| formula | space group | system | theory | Sommerfeld coefficient [mJ/(mol K²)] | measured |
|---|---|---|---|---|---|
| Y₃FeZn₂ | P4/mmm | - | PBEsol+DMFT | 23.808 | - |
| MAX-phase Ti₂GaN | - | - | PBEsol+DMFT | 4.912 | - |
| Y₃NiLi₂Al₃ | P6̄2m | - | PBEsol+DMFT | 22.383 | - |
| Ni3In | Pm-3m | - | PBEsol+DMFT | 25.344 | Ni3In (P63/mmc): Sommerfeld coefficient = 51.6 mJ/(mol K²) (with the phonons' share taken from Ni₃Sn, at a low temperature, from the heat capacity, on a sintered polycrystal) |
| Pt₃NiSe₈ | R3̄m | - | PBEsol+DMFT | 7.22 | - |
| NiWSe₄ | P2/c | +0.75% uniaxial strain along [100] | PBEsol+DMFT | 12.222 | - |
| Ta₃TiW₂Pt₂ | I4mm | - | PBEsol+DMFT | 14.800 | - |
| Ti₃TaC₃ | Cmcm | - | PBEsol+DMFT | 6.937 | - |
| Sr₂RhFeSi₂ | P4̄m2 | - | PBEsol+DMFT | 16.326 | - |
| NiAuAgIn2 | P3m1 | -1% uniaxial strain along [11-20] | PBEsol+DMFT | 7.240 | - |
| ScTiPbN | P6₃mc | - | PBEsol+DMFT | 5.960 | - |
| MoPt | Pmma | - | PBEsol+DMFT | 4.198 | - |
| TiIrCoAl | F4̄3m | on the lattice of HfIrCoAl | PBEsol+DMFT | 28.416 | - |
| Zr2RuPt3Si4 | P-4m2 | at 20 GPa | PBEsol+DMFT | 7.52 | - |
| B19 TiAu | Pmma | +0.75% uniaxial strain along [010] | PBEsol+DMFT | 15.806 | - |
| TiCoSi | Pnma | at 2 GPa | PBEsol+DMFT | 7.344 | - |
| Sc2Co2Al | Immm | - | PBEsol+DMFT | 11.220 | - |
| Y₂CoAl | P4/mmm | - | PBEsol+DMFT | 19.640 | - |
| TaIrNiZn | I-4m2 | (100) surface, 3.9 Å film | PBEsol+DMFT | 4.304 | - |
| Sc₂NiAl (110) | P4/mmm | 4.5 Å film | PBEsol+DMFT | 15.040 | - |
| PdNi₂Al | P4/mmm | - | PBEsol+DMFT | 21.648 | - |
| CoPtSe4 | C2/m | - | PBEsol+DMFT | 3.822 | - |
| Gd₂Pd₆In | P3̄m1 | -1.5% uniaxial strain along [0001] | PBEsol+DMFT | 6.642 | - |
| vanadium nitride (VN) | I4/mmm | on the lattice of FeN | PBEsol+DMFT | 5.054 | unstrained VN (B1, Fm-3m): Sommerfeld coefficient = 8.6 mJ/(mol K²) (low-temperature specific heat) |